Simulation summary

clinopyroxene magnesium metagermanate (MgGeO3) in C2/c by harmonic phonons in HSE06 (as a correction to r2SCAN's) → phonon entropy at 298 K calculated with the HSE06 hybrid functional 78.5 J/(mol K), HSE06 harmonic constant-volume heat capacity CV at 298 K 88.5 J/(mol K), ω_upper/ω_lower of the lowest phonon gap (HSE06, 1 if none) 1.02, ω_max(Γ) (HSE06, no LO-TO splitting) 867 cm-1, HSE06 most negative phonon frequency (0 if no imaginary modes) 0 cm-1, lowest HSE06 optical phonon frequency at Γ (negative if imaginary) 119 cm-1; vs observed: highest zone-centre phonon 859 cm⁻¹ (powder, micro-Raman spectroscopy); MgGeO3 (phase not stated): standard entropy 70.5 J/(mol K) (298 K)
Mg2BaO3 in Immm by harmonic phonons in HSE06 (as a correction to r2SCAN's) → phonon entropy at 298 K calculated with the HSE06 hybrid functional 122.4 J/(mol K), HSE06 harmonic constant-volume heat capacity CV at 298 K 120.0 J/(mol K), ω_upper/ω_lower of the lowest phonon gap (HSE06, 1 if none) 1, ω_max(Γ) (HSE06, no LO-TO splitting) 527 cm-1, HSE06 most negative phonon frequency (0 if no imaginary modes) 0 cm-1, lowest HSE06 optical phonon frequency at Γ (negative if imaginary) 105 cm-1